Simulation summary

Q: What does r²SCAN give for Sm4O4S3 (Amm2)?
A: The ε(0) is 16.

Q: What does r²SCAN give for LiMoIr6 (Pmm2)?
A: The calculated density is 18.52 g/cm³, the energy relative to competing phases is 84 meV per atom, the cohesive energy (E$_{coh}$) is 6.44 eV per atom and the DOS at the Fermi level is 0.73 per eV per atom.

Task: estimate the r²SCAN result for Li$_{3}$PdH$_{3}$ (#129).
Answer: lowest principal resistivity ρ$_{min}$ at 300 K (phonon scattering only) 10.10 micro-ohm cm

Task: estimate the r2SCAN, for the best-conducting or the mean polarisation result for SrCaPd (Pnma).
Answer: lowest plasmon energy for the most conductive or the average polarisation 6.56 eV

Q: What does r2SCAN+rVV10 give for ThCu$_{2}$As$_{2}$ (0001) (#164)?
A: The surface IP is 4.6 eV.

Q: What does r2SCAN+rVV10 give for Ba$_{2}$AuO$_{2}$I (#139)?
A: The V/N is 25 Å³ per atom.

Q: What does GGA-PBEsol give for a 2D sheet of Al$_{2}$BN$_{3}$ (biaxially strained in plane by -1%)?
A: The E$_{vac}$ − E$_{CBM}$ is 2.0 eV.

Q: What does anisotropic Eliashberg theory in r2SCAN give for Nb$_{4}$TcSb (#156)?
A: The T$_{c}$ (anisotropic Eliashberg, r2SCAN) is 2.2 K.

Task: estimate the r²SCAN result for Li$_{5}$CSe$_{2}$ (#12).
Answer: net magnetic moment μ 0.0 μ_B/atom

Task: estimate the GGA-PBEsol result for ScGaAl$_{2}$N$_{4}$ (#82) (remark: doubtful).
Answer: conduction-band effective mass 0.55 m0

Task: estimate the HSE06 result for BaGa$_{2}$SnSe$_{6}$ (#1).
Answer: HSE06 band gap 2.52 eV
Experimentally, BaGa2SnSe6 (trigonal, R3) has a band gap of 1.95 eV.

Task: estimate the PET-OMat-S (machine-learned potential) result for InBNAs (#160).
Answer: V/N 14 Å³ per atom

Task: estimate the r²SCAN result for barium monoxide (BaO) (#194).
Answer: calculated density 5.12 g/cm³ and cohesive energy (E$_{coh}$) 5.16 eV per atom
Measurements on BaO (Fm-3m) find a cohesive energy of 5.04 eV per atom (with the zero-point motion left in, extrapolated to 0 K, from enthalpies of formation and atomisation). Measurements on BaO (halite, Fm-3m) find a density of 6.09 g/cm³ (calculated from molar volume).

Task: estimate the r²SCAN result for Fe$_{2}$Ni$_{3}$Pt$_{3}$ (#166).
Answer: calculated density 13.88 g/cm³, energy relative to competing phases 57 meV per atom, cohesive energy (E$_{coh}$) 5.26 eV per atom and DOS at the Fermi level 0.58 per eV per atom

Q: What does r2SCAN+rVV10 give for Rb$_{2}$BaCrI$_{6}$ (#4)?
A: The calculated density is 4.41 g/cm³, the energy relative to competing phases is 50 meV per atom and the cohesive energy (E$_{coh}$) is 3.08 eV per atom.

Q: What does r2SCAN+rVV10 give for Pt2SeBr2 (I-4m2)?
A: The calculated density is 8.60 g/cm³, the energy relative to competing phases is 10 meV per atom and the cohesive energy (E$_{coh}$) is 3.91 eV per atom.

Task: estimate the r2SCAN+U result for Cu$_{2}$NiO$_{4}$ (#15).
Answer: spin polarisation of the current along its most favourable direction 0.0 %, maximal altermagnetic spin-splitting energy 0.00 eV and mean altermagnetic spin-splitting energy ⟨ΔE⟩ 0.000 eV

Task: estimate the HSEsol result for an As$_\text{Te}$ center in indium monotelluride (InTe) (#194) (site fraction 1/16).
Answer: theoretical energy gap between occupied and unoccupied states 0.000 eV

Task: estimate the r²SCAN result for NaSb (#123).
Answer: ω$_{p}$,mid/ω$_{p}$,max (principal values) 1

Task: estimate the GGA-PBEsol result for GaB$_{2}$N$_{2}$P (#119) ((001) in-plane biaxial strain of +3.6%).
Answer: conduction-band effective mass 0.42 m0

Q: What does r²SCAN give for beta-magnesium silver antimonide (#129)?
A: The V/N is 22 Å³ per atom.
Experiment gives MgAgSb (I-4c2) a volume of 22.27 Å³/atom (diffraction).

Task: estimate the rVV10 result for titanium(IV) sulfide (TiS$_{2}$) (#194) (uniaxial strain ε = -1% along [0001]).
Answer: cell length a 3.378 angstrom, c 11.84 angstrom, calculated density 3.179 g/cm³, average nearest-neighbour interatomic distance 2.462 angstrom, shortest Ti–neighbor distance in the first coordination shell 2.462 angstrom and maximum first-shell bond length around titanium 2.462 angstrom
As measured, unstrained TiS2 (P-3m1) has a density of 3.28 g/cm³.

Task: estimate the r2SCAN, of the electrons alone result for TeCl (#166).
Answer: optical anisotropy Δn 1.490 and refractive index 3.443

Task: estimate the r2SCAN+rVV10 result for RbInSiS$_{4}$ (#23).
Answer: net magnetic moment μ 0.0 μ_B/atom

Q: What does HSE06 give for FeAlSb$_{2}$O$_{8}$ (#10)?
A: The V/N is 11 Å³ per atom.

Q: What does GGA-PBEsol give for AlB2-type vanadium diboride (#191)?
A: The DOS within ~0.2 eV of E$_{F}$ is 0.395 states/eV per atom, the mean carrier speed at the Fermi energy is 4.998 10⁵ m/s, the VRH shear modulus G is 256.1 GPa, the Young's modulus E in the Hill approximation is 597.9 GPa, the elastic stiffness coefficient c$_{11}$ is 710.9 GPa and the elastic stiffness coefficient c$_{12}$ is 126.8 GPa.
Measurements on it find a Young's modulus of 510 GPa.

Task: estimate the GGA-PBEsol result for NiZn$_{3}$ (#123).
Answer: V/N 13 Å³ per atom

Q: What does rev-vdW-DF2 give for a 2D sheet of MoSeTe (#8) (number of layers: 1)?
A: The cleavage energy E$_{cl}$ is 0.4 J m⁻².

Task: estimate the GGA-PBEsol result for TaVC$_{2}$ (#187).
Answer: DOS within ~0.2 eV of E$_{F}$ 0.559 states/eV per atom, mean carrier speed at the Fermi energy 4.536 10⁵ m/s, direction-averaged Drude plasma frequency 5.465 eV, bare in-plane plasma frequency ω$_{p}$,ab 4.684 eV, bare c-axis plasma frequency ω$_{p}$,c 6.761 eV and directionally averaged resistivity–mean free path product 8.489 10⁻¹⁶ Ω m²

Task: estimate the EAM (force field) result for copper (Cu) (#225) ((001) in-plane biaxial strain of -2.4%).
Answer: V/N 12 Å³ per atom
Experimentally, unstrained Cu (Fm-3m) has a volume of 11.49 Å³/atom (180 K, diffraction).

Q: What does r²SCAN give for Pt5SnP (P4/mmm)?
A: The E$_{f}$ is -0.4 eV per atom.

Q: What does r2SCAN+rVV10 give for PbFe$_{2}$Te$_{4}$ (#12)?
A: The V/N is 31 Å³ per atom.